{"formula": "LaCu3O4", "sg": "Pm-3n", "xc": "HSE06 hybrid DFT", "sizes of the largest moments within atomic spheres (Cu) [μB]": 0.52, "sizes of the largest moments within atomic spheres (O) [μB]": 0.18}
{"formula": "Ce3Pr2NdN6", "sg": "C2/m", "xc": "HSE06 hybrid DFT", "remark": "4f moments left out", "sizes of the largest moments within atomic spheres (Ce) [μB]": 0.76}
{"formula": "Ba2PbYCu3O7", "sg": "Cm", "xc": "HSE06 hybrid DFT", "sizes of the largest moments within atomic spheres (Cu) [μB]": 0.67}
{"formula": "KSrCu2F8", "sg": "I-4", "xc": "HSE06 hybrid DFT", "sizes of the largest moments within atomic spheres (Cu) [μB]": 0.81}
{"formula": "FrNaFe2Cl8", "sg": "C2/m", "xc": "HSE06 hybrid DFT", "sizes of the largest moments within atomic spheres (Fe) [μB]": 3.94, "sizes of the largest moments within atomic spheres (Cl) [μB]": 0.15}
{"formula": "NiCrO4", "sg": "Cmcm", "xc": "HSE06 hybrid DFT", "sizes of the largest moments within atomic spheres (Ni) [μB]": 1.69, "expt.": "ordered moment = 1.28 μB (orthorhombic, for Ni, 4.2 K)"}
{"formula": "CsAgNiF5", "sg": "Imma", "xc": "HSE06 hybrid DFT", "sizes of the largest moments within atomic spheres (Ni) [μB]": 1.73, "sizes of the largest moments within atomic spheres (Ag) [μB]": 0.56}
{"formula": "Li4UF8", "sg": "Pnma", "xc": "HSE06 hybrid DFT", "sizes of the largest moments within atomic spheres (U) [μB]": 1.67}
{"formula": "trirutile-type Li2MoF6", "xc": "HSE06 hybrid DFT", "sizes of the largest moments within atomic spheres (Mo) [μB]": 1.10}
{"formula": "Ca3FeRhO6", "sg": "R-3c", "xc": "HSE06 hybrid DFT", "sizes of the largest moments within atomic spheres (Fe) [μB]": 4.00, "sizes of the largest moments within atomic spheres (O) [μB]": 0.12}
{"formula": "Pa2BrCl8", "sg": "C2/m", "xc": "HSE06 hybrid DFT", "sizes of the largest moments within atomic spheres (Pa) [μB]": 0.42}
{"formula": "CeAgI6", "sg": "P-1", "xc": "HSE06 hybrid DFT", "sizes of the largest moments within atomic spheres (Ag) [μB]": 0.14}
{"formula": "YCo2SiP", "sg": "I4mm", "xc": "HSE06 hybrid DFT", "sizes of the largest moments within atomic spheres (Co) [μB]": 0.95}
{"formula": "C16H20Cu2MgN2O22", "sg": "P-1", "xc": "HSE06 hybrid DFT", "sizes of the largest moments within atomic spheres (Cu) [μB]": 0.76}
{"formula": "BaYFe4O7", "sg": "C2", "xc": "HSE06 hybrid DFT", "sizes of the largest moments within atomic spheres (Fe) [μB]": 3.59, "sizes of the largest moments within atomic spheres (O) [μB]": 0.21}
{"formula": "Mn4SiO4(TeO3)Cl2", "sg": "P21/m", "xc": "HSE06 hybrid DFT", "sizes of the largest moments within atomic spheres (Mn) [μB]": 4.26}
{"formula": "CaBiMnO5", "sg": "P21/c", "xc": "HSE06 hybrid DFT", "sizes of the largest moments within atomic spheres (Mn) [μB]": 1.55}
{"formula": "CsPoF6", "sg": "R-3m", "xc": "HSE06 hybrid DFT", "sizes of the largest moments within atomic spheres (F) [μB]": 0.14, "sizes of the largest moments within atomic spheres (Po) [μB]": 0.11}
{"formula": "CrV3(PO4)6", "sg": "R3", "xc": "HSE06 hybrid DFT", "sizes of the largest moments within atomic spheres (Cr) [μB]": 2.43}
{"formula": "langasite Ba3Fe3NbSi2O14", "xc": "HSE06 hybrid DFT", "sizes of the largest moments within atomic spheres (Fe) [μB]": 3.85, "sizes of the largest moments within atomic spheres (O) [μB]": 0.15, "expt.": "ordered moment = 4.04 μB (for Fe, at 1.5 K, by neutron diffraction, on a powder)"}
{"formula": "CaIn(PO4)2", "sg": "C2/m", "xc": "HSE06 hybrid DFT", "sizes of the largest moments within atomic spheres (O) [μB]": 0.28}
{"formula": "Na3Co3MnO8", "sg": "R-3m", "xc": "HSE06 hybrid DFT", "sizes of the largest moments within atomic spheres (Mn) [μB]": 2.67}
{"formula": "Mn3In2F8", "sg": "C2/m", "xc": "HSE06 hybrid DFT", "sizes of the largest moments within atomic spheres (Mn) [μB]": 4.26}
{"formula": "Sr4NiTaO8", "sg": "Cmmm", "xc": "HSE06 hybrid DFT", "sizes of the largest moments within atomic spheres (Ni) [μB]": 1.02}
{"formula": "Ti3Pd4Sb4", "sg": "Pm", "xc": "HSE06 hybrid DFT", "sizes of the largest moments within atomic spheres (Ti) [μB]": 0.76}
{"formula": "AcMgOsO6", "sg": "P312", "xc": "HSE06 hybrid DFT", "sizes of the largest moments within atomic spheres (Os) [μB]": 0.44}
{"formula": "mangangordonite (MnAl2(PO4)2(OH)2·8H2O)", "xc": "HSE06 hybrid DFT", "sizes of the largest moments within atomic spheres (Mn) [μB]": 4.30}
{"formula": "Ce(OH)2F", "sg": "P21/m", "xc": "HSE06 hybrid DFT", "sizes of the largest moments within atomic spheres (Ce) [μB]": 0.95}
{"formula": "BaMnTcO6", "sg": "P312", "xc": "HSE06 hybrid DFT", "sizes of the largest moments within atomic spheres (Mn) [μB]": 2.63, "sizes of the largest moments within atomic spheres (Tc) [μB]": 0.62}
{"formula": "alpha-CrPO4", "xc": "HSE06 hybrid DFT", "sizes of the largest moments within atomic spheres (Cr) [μB]": 2.46, "expt.": "CrPO4 (β, CrVO4 type, Cmcm): ordered moment = 2.5 μB (for Cr, neutron diffraction)"}
{"formula": "Cs2Zn2F7", "sg": "Cmmm", "xc": "HSE06 hybrid DFT", "sizes of the largest moments within atomic spheres (Zn) [μB]": 0.16, "sizes of the largest moments within atomic spheres (F) [μB]": 0.15}
{"formula": "CrTi2V3(PO4)6", "sg": "P1", "xc": "HSE06 hybrid DFT", "sizes of the largest moments within atomic spheres (Cr) [μB]": 2.40, "sizes of the largest moments within atomic spheres (V) [μB]": 1.50, "sizes of the largest moments within atomic spheres (Ti) [μB]": 0.72}